At the HSE06 hybrid DFT level, antimony substituted for germanium or silicon at the interface of Si0.75Ge0.25 grown on Si(001) (1.69×10¹⁴ cm⁻²) (remark: the alloy is an ordered stand-in) shows an interface segregation energy E_seg with respect to bulk Si of -0.03 eV, a segregation energy from bulk Si0.75Ge0.25 of 0.01 eV and a partitioning energy (bulk Si0.75Ge0.25 minus bulk Si) of -0.04 eV.

According to r2SCAN+rVV10, rhombohedral Pa3LiK3Se8 (R-3m) has a 3p orbital population per K atom (occupied states) of 6.0, an occupied K 3p band centre relative to the VBM of -14.76 eV, a 6d orbital population per Pa atom (occupied states) of 2.4, a 5f orbital population per Pa atom (occupied states) of 1.8, an occupied Pa 5f band centre relative to the VBM of -1.06 eV and a 4p orbital population per Se atom (occupied states) of 4.6.

At the HSE06 hybrid DFT level, a defect pair of the H interstitial and a C substitutional on Al in alpha-aluminium oxide (R-3c) (remark: C_Al–H_i(-4) can rearrange into a lower defect; some electrons of C_Al–H_i(-4) may be the host's own; C_Al–H_i(-4) may not be converged; the host may rearrange around C_Al(-3)) shows a pair binding energy (Fermi level at the conduction band minimum, > 0 is attractive) of 2.04 eV.

According to r2SCANh, orthorhombic indium titanate (Pnma) has a total magnetic moment per atom of 0.00 μ_B/atom.

At the r2SCAN, harmonic level, tetragonal Fe2YLuLi2H12 (I-42d) (element: Li) shows a lowest zone-center optical phonon frequency from r2SCAN (imaginary modes shown as negative) of 95 1/cm, a r2SCAN frequency of the highest-lying Γ phonon before the LO-TO correction of 1883 1/cm, an ω_min at cell-doubling q-points (r2SCAN, negative if imaginary) of 73 1/cm, a frequency of the most unstable phonon mode from r2SCAN (negative, or 0 if all modes are stable) of 0 1/cm, an ω_max (r2SCAN) of 1884 1/cm and an average phonon frequency (r2SCAN) of 842 1/cm.

According to r2SCAN+SOC, triclinic AuN2Te (P-1) (remark: The undoped crystal's own electrons and holes change the coefficient by 10 μV/K or more up to 10¹⁸ per cm³ at 600 K and up to 10¹⁹ at 900 K, and the second set's often at heavier doping and lower temperature too. Those values hang on the gap, and on giving electrons and holes the same relaxation time. r2SCAN usually makes a gap too narrow. HSE06 gives these bands a gap of 1.13 eV) has a ratio of electrical conductivity to relaxation time along the highest-conductivity axis at 600 K without doping of 0.011 ×10¹⁸ per Ω m s, a ratio of electrical conductivity to relaxation time along the highest-conductivity axis at 900 K without doping of 0.25 ×10¹⁸ per Ω m s, an intrinsic conductivity per relaxation time σ/τ at 600 K along the second most conductive axis of 0.0042 ×10¹⁸ per Ω m s, an intrinsic conductivity per relaxation time σ/τ at 900 K along the second most conductive axis of 0.089 ×10¹⁸ per Ω m s, a smallest principal value of intrinsic σ/τ at 600 K of 7.2e-05 ×10¹⁸ per Ω m s and a smallest principal value of intrinsic σ/τ at 900 K of 0.0012 ×10¹⁸ per Ω m s.

At the r2SCAN meta-GGA level, monoclinic SnSc6Ge2Se3 (C2/m) shows an unscreened plasma energy of the conduction electrons of 2.30 eV, a lowest bare plasma energy over all polarisations of 2.13 eV, a first (lowest) plasmon energy of 16.58 eV, a solar energy absorption of an opaque layer of 56 %, a daylight transmission at 10 nm thickness of 34 % and a hyperbolic bandwidth of 0.00 eV.

According to r2SCAN meta-GGA, tetragonal Zn8Co4Zr (I4/mmm) has an Im ε_inter at ħω = 0.5 eV of 70, an Im ε_inter at ħω = 0.75 eV of 50, an Im ε_inter at ħω = 1 eV of 39, an Im ε_inter at ħω = 1.25 eV of 28, an Im ε_inter at ħω = 1.5 eV of 24 and an Im ε_inter at ħω = 2 eV of 19.

At the r2SCAN+U level, ramsdellite manganese(IV) oxide shows a 3d orbital population per Mn atom (occupied states) of 4.8, an occupied Mn 3d band centre relative to the VBM of -4.04 eV, a 2p orbital population per O atom (occupied states) of 4.9 and an occupied O 2p band centre relative to the VBM of -3.13 eV.

At the PBEsol+DMFT level, L21 AlCo2Ti shows a largest persistent d-electron local moment in the paramagnet of 0.360 μ_B, a largest instantaneous d-shell moment m_inst of 1.582 μ_B and a ratio of the quasiparticle effective mass to the band mass of 1.681.

At the r2SCAN meta-GGA level, Y4Au4SiGe3 (Cm) shows a mean interatomic distance between silicon and its 3 nearest neighbouring atoms of 2.522 angstrom and a mean interatomic distance between germanium and its 3 nearest neighbouring atoms of 2.597 angstrom.

At the r2SCAN+rVV10 level, antifluorite Ir2P (111) on an antifluorite Be2C (111) substrate (remark: this method failed a lab check: work of separation) shows a W_sep of 1.81 J m⁻².

According to r2SCAN meta-GGA, cubic ordered Mg0.5Zn0.5Ag (Fm-3m) has a bulk resistivity at room temperature of 4.8 μΩ cm.

According to r2SCAN meta-GGA, monoclinic Fe3Si4 (C2/m) has a closest Fe–Si contact distance of 2.34 angstrom and a first-neighbor distance r(Si–Si) of 2.37 angstrom.

At the r2SCAN0 level, NaCl-type lithium bromide shows an isotropic shear modulus of 18.9 GPa, an effective isotropic Young modulus Y of 46.3 GPa, a Poisson's ratio (polycrystalline average) of 0.226, an elastic stiffness constant C11 of 48.6 GPa, an elastic stiffness constant C12 of 17.9 GPa and an elastic stiffness constant C13 of 17.9 GPa. As measured, LiBr (Fm-3m) has a shear modulus of 15.02 GPa (NaCl structure, polycrystal, 298 K, Voigt-Reuss-Hill average of single-crystal constants, from single-crystal elastic constants), a Young's modulus of 37.67 GPa (NaCl structure, polycrystal, 298 K, Voigt-Reuss-Hill average of single-crystal constants, from single-crystal elastic constants), a Poisson's ratio of 0.267 (single crystal, 300 K), a C11 of 39.29 GPa (B1, single crystal, 298 K, adiabatic) and a C12 of 19.07 GPa (B1, single crystal, 298 K, adiabatic).

At the r2SCAN+U level, monoclinic MnPb4Sb3O13 (Cm) shows a closest Sb–O contact distance of 1.92 angstrom, a closest Mn–O contact distance of 1.97 angstrom and a closest Pb–O contact distance of 2.27 angstrom.

At the r2SCAN+rVV10 level, monoclinic C14H10N2OS (Pc) shows a mean atoms-in-molecules (AIM) basin volume for C of 10.2 Å3, a mean atoms-in-molecules (AIM) basin volume for H of 6.2 Å3, a mean atoms-in-molecules (AIM) basin volume for O of 17.2 Å3, a mean atoms-in-molecules (AIM) basin volume for N of 15.8 Å3 and a mean atoms-in-molecules (AIM) basin volume for S of 24.9 Å3.

According to r2SCAN+rVV10, cubic Xe (110) on a rocksaline MgMoN2 (10-12) substrate has a W_sep of 0.199 J m⁻², a shortest film–substrate distance of 3.53 angstrom and a dipole-induced potential shift at the interface of -0.417 eV.

According to HSE06 hybrid DFT, tetragonal thallium(I) metaphosphate (P-42_1c) has a calculated bandgap energy of 4.52 eV.

At the r2SCAN meta-GGA level, orthorhombic ScBiS3 (Pnma) shows an E_f of -1.29 eV/atom.

At the mBEEF level, tetragonal Be4CsAs3 (P4/mmm) (uniaxially strained by +1.5% along [001]) shows a hole conductivity effective mass (directional harmonic mean) of 0.290 mₑ, an E_strained − E_unstrained of 0.885 meV per atom and a uniaxial stress (+ tensile, − compressive) of 1.045 GPa.

At the r2SCAN shifted to the HSE06 gap level, trigonal BiSrSbO6 (P-31c) shows a long-wavelength index of refraction of 1.91, a high-frequency relative permittivity of 3.64, an index of refraction at 589 nm of 1.96, a long-wavelength birefringence of 0.089, a birefringence (λ = 589 nm) of 0.099 and an Abbe value of 22.

At the PBEsol+DMFT level, orthorhombic Cu3BaO4 (Cmmm) shows a largest persistent d-electron local moment in the paramagnet of 0.442 μ_B and a largest instantaneous d-shell moment m_inst of 0.905 μ_B.

According to vdW-DF-C09, orthorhombic germanium(II) telluride (Cmcm) (remark: doubtful: it includes the strain energy of another functional's geometry) has an E_f of 0.03 eV/atom. Experimentally, GeTe (R3m) has a formation enthalpy of -7.8 kcal/mol, or -0.169 eV/atom (298 K).

At the r2SCAN meta-GGA level, a tetragonal Zn3Pd2Ni(103) slab (P4/mmm) (Zn3Pd2Ni-terminated, with Zn3Pd2Ni beneath) shows a work function of 4.76 eV.

At the r2SCAN meta-GGA level, monoclinic calcium thiocyanate (C2/c) (300 K) shows a volumetric heat capacity at constant volume of 1.77 MJ/(m³ K).

At the r2SCAN meta-GGA level, tetragonal In4CuPd (P4/mmm) shows a Re(ε) at 633 nm of -10 and an imaginary part of the dielectric function at 633 nm of 20.

According to r2SCAN+SOC, Hg2GeO4 (Fddd) has a valence-band spin splitting of 0.00 meV, a valence-band linear Rashba/Dresselhaus spin-splitting coefficient of 0.00 eV Å, a SOC-induced conduction-band spin splitting of 0.00 meV and a spin-splitting parameter α of the conduction band of 0.00 eV Å.

At the r2SCAN meta-GGA level, a monoclinic GaNi2As(11-1) slab (P2_1/c) (spin polarization neglected) shows a surface formation energy of 1.29 J m⁻².

At the r2SCAN+U level, a monoclinic iron(III) phosphate(11-1) slab (P2_1/c) shows a surface ionization energy of 7.65 eV.

According to r2SCAN+rVV10, orthorhombic ZnCaSrSbAs (Cmc2_1) has a hole effective mass along [100] of 0.18 mₑ, a hole effective mass along the b axis of 1.0 mₑ and a hole effective mass along the c axis of 1.2 mₑ.

At the a hybrid's calculation of manganese's light (HSE06 ΔSCF on r2SCAN+U's structure, scaled to measurement) level, triclinic SnTi3Ca4Si4O20 (P-1) shows an E_em(Mn²⁺) of 1.96 eV.